Calculations on trigonal LaMg2Sb2 (P-3m1, No. 164) with r2SCAN+rVV10 yield a partial DOS of La 5d states at EF per eV and La atom of 1.27, a partial DOS of La 4f states at EF per eV and La atom of 0.18, a partial DOS of Sb 5s states at EF per eV and Sb atom of 0.011 and a partial DOS of Sb 5p states at EF per eV and Sb atom of 0.097.
Calculations on monoclinic KCuPuBr6 (C2/c, No. 15) with r2SCAN+U+rVV10 yield a magnetic polarization J of 0.16 T and a spin polarisation at the Fermi level of 100 %.
With r2SCAN+rVV10, we obtain for R3m GeTe(11-20) on Fm-3m RbH(110) a work of separation of 0.82 J/m2, a shortest nearest-neighbor distance across the interface of 1.71 Å and an interface dipole potential step ΔV of 3.89 eV.
With PET-OMat-S (machine-learned potential), we obtain for tetragonal TaNbAgNi (P4mm, No. 99) a lowest zone-centre optic mode frequency (negative when imaginary) of 102.0 cm⁻¹.
With r2SCAN+U+rVV10, we obtain for rhombohedral Cs3Rb3VBr8 (R-3m, No. 166) a computed min. direct gap of 2.86 eV.
With r2SCAN with HSE06 band edges, we obtain for the Ba self-interstitial in orthorhombic BaNiO2 (Cmcm, No. 63) (remark: further charges may be stable) a ZPL (h⁺ capture at q = +1) of 1.52 eV and a ΔEb (classical, nonradiative hole capture, q = +1) of 0.07 eV.
Calculations on ErZrCo2 (Fm-3m) (+1.5% biaxial strain in the (110) plane) with DFT (PBEsol) yield a cell volume per atom of 16.4 Å^3/atom.
Calculations on cubic PbS (111) with a zircon-type YVO4 (100) overlayer with r2SCAN+rVV10 yield a work of separation of 0.25 J/m2, a shortest nearest-neighbor distance across the interface of 2.80 Å and an interface dipole potential step ΔV of 0.41 eV.
Calculations on La3YNi8 (R3m) with DFT (r2SCAN) yield a wavelength of the reflectance dip of 690 nm and a reflectance R(λ_dip) of 54 %.
With r2SCAN+U, we obtain for rhombohedral TlNi2SbO6 (R3, No. 146) a modulus of rigidity (G) of 67 GPa and an elastic modulus of 177 GPa.
Calculations on TiV2O6 (Pmn21) with r2SCAN+U yield a maximum local magnetic moment of 0.79 μ_B, a magnetic polarization J of 0.26 T and a ferromagnetic stabilization energy relative to the lowest competing magnetic order of 7.1 meV per magnetic atom.
With MS-PBEl, we obtain for chalcopyrite AgTlSe2 a cell volume per atom of 29.6 Å^3/atom. When AgTlSe2 (P-31m) is measured, the volume is 28.01 Å³/atom (diffraction).
Calculations on high-temperature monoclinic BiPO4 (600 K) with DFT (r2SCAN) yield a lattice thermal conductivity (kL) of 1.7 W m-1 K-1, a monoisotopic lattice thermal conductivity of 1.8 W m-1 K-1, a lattice thermal conductivity κL for 100 nm grains of 1.6 W m-1 K-1, a lattice thermal diffusivity αL of 0.65 mm²/s, a constant-volume heat capacity of 2.68 MJ/(m³ K) and a specific-heat-weighted anharmonic phonon linewidth in percent of frequency of 7.4.
Calculations on trigonal NbMo2Te2Se4 (P3m1, No. 156) with hybrid DFT (HSE06) yield a max abs(m) in Nb atomic spheres of 0.40 μ_B and a max abs(m) in Te atomic spheres of 0.12 μ_B.
With DFT (r2SCAN), we obtain for monoclinic NaCeO(AsO4) (C2/c, No. 15) a number of 4p electrons per arsenic atom in filled states of 1.2, a VBM-referenced center of mass of the occupied As 4p partial DOS of -4.47 eV, a number of 2p electrons per oxygen atom in filled states of 4.8 and a VBM-referenced center of mass of the occupied O 2p partial DOS of -1.99 eV.
Calculations on triclinic NbS2 (P1, No. 1) with r2SCAN+rVV10 yield a D(EF) of 0.49 per eV per atom.